Simulation summary

Within PBEsol+DMFT, monoclinic MoSnS$_2$Se$_2$ in Pm, No. 6 (pressure: 4 GPa) is found to have an electronic specific heat coefficient of 4.584 mJ/(mol K²). Within PBEsol+DMFT, rhombohedral V$_6$C$_3$P in R3, No. 146 is found to have an electronic specific heat coefficient of 27.06 mJ/(mol K²). Within PBEsol+DMFT, rhombohedral MoNaCl$_6$ in R-3, No. 148 (+1% strain applied along the [0001] axis) is found to have an electronic specific heat coefficient of 51.368 mJ/(mol K²). Within PBEsol+DMFT, cubic GaCr$_4$Mo in F-43m, No. 216 is found to have an electronic specific heat coefficient of 11.046 mJ/(mol K²). Ti2AlN in P63/mmc (-1.5% biaxial strain in the (11-20) plane) was studied in PBEsol+DMFT, where its electronic specific heat coefficient equals 5.544 mJ/(mol K²). Experimentally, unstrained Ti2AlN (MAX phase, P63/mmc) has a Sommerfeld coefficient of 5.92 mJ/(mol K²) (low-temperature heat capacity). CuAl2-type NiTa$_2$ was studied in PBEsol+DMFT, where its electronic specific heat coefficient equals 8.160 mJ/(mol K²). Within PBEsol+DMFT, tetragonal Al$_3$Mn in P4$_2$/mnm, No. 136 (+0.8% isotropic strain within the (001) plane) is found to have an electronic specific heat coefficient of 16.448 mJ/(mol K²). Within PBEsol+DMFT, hexagonal Ru$_3$ZrSi$_2$ in P6/mmm, No. 191 is found to have an electronic specific heat coefficient of 11.766 mJ/(mol K²). Within PBEsol+DMFT, trigonal Nb$_3$Ca$_2$SrO$_9$ in P-3m1, No. 164 is found to have an electronic specific heat coefficient of 11.10 mJ/(mol K²). trigonal MoTa$_3$Ge$_2$C$_2$ in P3m1, No. 156 was studied in PBEsol+DMFT, where its electronic specific heat coefficient equals 8.176 mJ/(mol K²). Cr2Ru3Sn in P4/mmm (on the lattice of Cr2Ru3Al) was studied in PBEsol+DMFT, where its electronic specific heat coefficient equals 44.070 mJ/(mol K²). hexagonal Al$_3$Pd$_2$RuZr$_3$ in P-62m, No. 189 was studied in PBEsol+DMFT, where its electronic specific heat coefficient equals 17.622 mJ/(mol K²). Within PBEsol+DMFT, the (10-10) surface of IrCo in P-3m1 (4.6 Å film) is found to have an electronic specific heat coefficient of 25.40 mJ/(mol K²). Within PBEsol+DMFT, RuNi5 in Amm2 (+2.4% biaxial strain in the (010) plane) is found to have an electronic specific heat coefficient of 67.20 mJ/(mol K²). orthorhombic NbTi$_3$ in Amm2, No. 38 was studied in PBEsol+DMFT, where its electronic specific heat coefficient equals 21.576 mJ/(mol K²). In experiments on Ti0.75Nb0.25 (alloy), the Sommerfeld coefficient is 8.4 mJ/(mol K²) (low-temperature specific heat). Within PBEsol+DMFT, rhombohedral Al$_2$Co$_5$Zr in R-3m, No. 166 is found to have an electronic specific heat coefficient of 45.280 mJ/(mol K²). A (001) thin film of Ni$_4$Rh$_3$ (roughly 12 Å in thickness, a {100} face of the cubic parent, outermost rhodium substituted with iridium) was studied in PBEsol+DMFT, where its electronic specific heat coefficient equals 47.250 mJ/(mol K²). trigonal Pt$_2$MoSe$_3$Te$_3$ in P3m1, No. 156 was studied in PBEsol+DMFT, where its electronic specific heat coefficient equals 6.498 mJ/(mol K²). Within PBEsol+DMFT, FeCoAl2 in I41/amd is found to have an electronic specific heat coefficient of 15.988 mJ/(mol K²). Within PBEsol+DMFT, Nb3Mn in Cmmm is found to have an electronic specific heat coefficient of 15.584 mJ/(mol K²). Within PBEsol+DMFT, rhombohedral TiSc$_2$N$_2$ in R-3m, No. 166 is found to have an electronic specific heat coefficient of 4.935 mJ/(mol K²). Within PBEsol+DMFT, cubic V$_3$Te in Pm-3m, No. 221 is found to have an electronic specific heat coefficient of 12.348 mJ/(mol K²). Within PBEsol+DMFT, 2H-NbS$_2$ in P6$_3$/mmc, No. 194 (+1% strain applied along the [11-20] axis) is found to have an electronic specific heat coefficient of 7.887 mJ/(mol K²). In experiments on NbS2 (P63/mmc), the Sommerfeld coefficient is 18.39 mJ/(mol K²) (below 10 K, from the heat capacity, on a polycrystal). Zr3Ir2RhIn3 in P-62m was studied in PBEsol+DMFT, where its electronic specific heat coefficient equals 16.038 mJ/(mol K²).